DFT results

According to a dielectric-dependent hybrid+SOC, a β-AlInxGa1−xO3 (x = 0.5)/β-Ga2O3 heterostructure on β-Ga2O3(001) (remark: this method failed a lab check: barrier for holes) has a hole barrier from the first layer into the second of 0.065 eV.
According to r2SCAN with HSE06's shift, Hf0.92La0.08O1.96 glass (remark: a learned potential made the glass) has a calculated Tauc gap of 5.322 eV and a refractive index at 633 nm of 2.107.
At the r2SCAN+rVV10 level, Sb2AsS4Cl (C2/m) shows an energy above hull of 50 meV/atom, a cohesive energy of 3.14 eV/atom, a density of 4.20 g/cm³ and a formation energy with spin-orbit coupling of -0.353 eV/atom.
At the r²SCAN level, MgCo2Al3 (P4/mmm) (remark: metallic, and in good metals electrons carry most of the heat) shows a bulk over shear modulus of 1.74, a longitudinal sound speed of 6.49 km/s, a transverse sound speed of 3.70 km/s, a mean sound speed of 4.11 km/s, a Debye temperature of 511 K and a minimum lattice thermal conductivity of 1.3 W/(m K).
At the r2SCAN+rVV10 level, wurtzite magnesium telluride shows a mean linear thermal expansion (1000 K) of 5.8 ppm/K and a mean linear thermal expansion (1300 K) of 5.8 ppm/K.
At the r²SCAN level, La2GaSbO7 (Imma) (at 600 K) shows a lattice thermal conductivity of 1.9 W/(m K), an isotopically pure lattice thermal conductivity of 1.9 W/(m K), a lattice thermal conductivity in 100 nm grains of 1.7 W/(m K), a lattice thermal diffusivity of 0.66 mm²/s, an isochoric heat capacity of 2.92 MJ/(m³ K) and a heat capacity weighted anharmonic linewidth percent of frequency of 7.3.
At the HSE level, the complex formed by a sulfur-on-oxygen substitution and a sulfur-on-oxygen substitution in β-gallium oxide (remark: shallow levels aren't counted) shows a lowest stable charge of 0 e.
At the r²SCAN level, the neutral barium vacancy in BaNi2Cu3 intermetallic (Cmcm) (periodic cell with 24 atoms) shows a mean outward shift of the defect site's first shell of neighbours of -0.048 Å and a largest shift of a host atom of 0.309 Å.
At the r²SCAN level, LaSc2Ir2 intermetallic (I4/mmm) shows an interband ε2 (0.5 eV) of 41, an interband ε2 (0.75 eV) of 43, an interband ε2 (1 eV) of 35, an interband ε2 (1.25 eV) of 24, an interband ε2 (1.5 eV) of 20 and an interband ε2 (2 eV) of 15.
According to HSE06+SOC, holes in Cu4HfS4 (I-42m) has a Seebeck coefficient at 900 K (doping 1e+18 per cm³) of 851 μV/K, a Seebeck coefficient at 900 K (doping 1e+19 per cm³) of 653 μV/K, a Seebeck coefficient at 900 K (doping 1e+20 per cm³) of 455 μV/K and a Seebeck coefficient at 900 K (doping 1e+21 per cm³) of 258 μV/K.
In experiments on Ba2ZnWO6 (Fm-3m), the volume is 13.37 Å³/atom (diffraction). At the GGA-PBEsol level, Ba2ZnWO6 (Fm-3m) shows a volume of 13 Å³/atom.
At the r2SCAN+U+rVV10 level, Rb2MnI5 (I4mm) shows a mean spins with what they induce (Mn) of 4 μB.